First-principles data

## indium chloride In₅Cl₉ [R3̄c]
r2SCAN+rVV10 results
hull distance: 19 meV/atom
cohesive energy: 3.05 eV per atom
crystal density: 3.96 g/cm³

## V2CrNi [P4/mmm]
r2SCAN results
density of electronic states at εF: 0.57 per eV per atom

## ordered Ta₀.₂₅Nb₀.₇₅Mo [Pmmm]
r2SCAN results
ε2 at 3 eV excluding the intraband (Drude) term: 21
ε2 at 5 eV excluding the intraband (Drude) term: 20

## calcium zirconium arsenide CaZrAs [P4/nmm]
r2SCAN results
ε2 at 3 eV excluding the intraband (Drude) term: 11
ε2 at 5 eV excluding the intraband (Drude) term: 7.0

## NiAuZn2 [P4/mmm]
r2SCAN results
incompressibility: 151 GPa

## Sr-Mg-Ir compound Sr₂MgIr [R3m]
r2SCAN+rVV10 results
DOS at the Fermi level (SOC included): 0.68 per eV per atom

## La2Mg6Ag [C2/m]
r2SCAN results
Mg–Ag nearest-neighbor distance: 2.70 Å
La–Mg nearest-neighbor distance: 3.37 Å

## thallium zinc fluoride Tl₄Zn₃F₁₀ [I4/mmm]
r2SCAN results
mn* parallel to the (001) plane: 0.56 m0
effective electron mass in the c direction: 2.6 m0

## sodium copper manganese selenide NaCu₃MnSe₄ [P4̄3m]
HSE06 results
calculated bandgap: 0.00 eV

## barium platinum oxide Ba₅Pt₂O₉ [P321], antisite Ba on the Pt sublattice (Ba(Pt)), 2d site at (1/3, 2/3, 0.9)
r2SCAN with HSE06 band edges results
Ec − ε(0/-1): 3.29 eV
ε(-1/-2) − Ev: 1.18 eV
Ec − ε(-1/-2): 2.50 eV

## SbClF₈ [P1̄]
r2SCAN+rVV10 results
V/N: 14.0 A^3/atom
measured: volume 15.63 Å³/atom (diffraction)

## tetragonal SrCuO₂
r2SCAN results
r.m.s. amplitude of thermal vibration of Sr along the c-axis at T = 298 K: 0.071 Å
u_rms of Sr perpendicular to c at 298 K: 0.072 Å
r.m.s. amplitude of thermal vibration of Cu along the c-axis at T = 298 K: 0.084 Å
u_rms of Cu perpendicular to c at 298 K: 0.061 Å
r.m.s. amplitude of thermal vibration of O along the c-axis at T = 298 K: 0.098 Å
u_rms of O perpendicular to c at 298 K: 0.075 Å

## La-Y-Rh compound LaYRh₂ [Pm]
PBEsol results
near-Fermi-level density of states (DOS, window half-width ≈ 0.4 eV): 0.487 states/eV per atom
ω_max(Γ) of the simulation cell: 164.4 cm-1
E_mix (ref. LaRh and YRh, both Cmcm): 7.195 meV/atom

## ordered Mg₀.₅Hg₀.₅Se [Pmn2₁]
r2SCAN results
V/N: 27.8 A^3/atom

## Ca4PrO(BO3)3 [Cm]
r2SCAN results
remark: signs depend on the cell's orientation
second-harmonic generation coefficient d12: 1.83 pm/V
second-harmonic generation coefficient d13: -1.32 pm/V
second-harmonic generation coefficient d32: 1.30 pm/V
second-harmonic generation coefficient d33: -0.94 pm/V
second-harmonic generation coefficient d31: -0.32 pm/V
second-harmonic generation coefficient d11: -0.22 pm/V

## delafossite AgTaN₂
HSE06 results
net spin moment: 0.00 μ_B/atom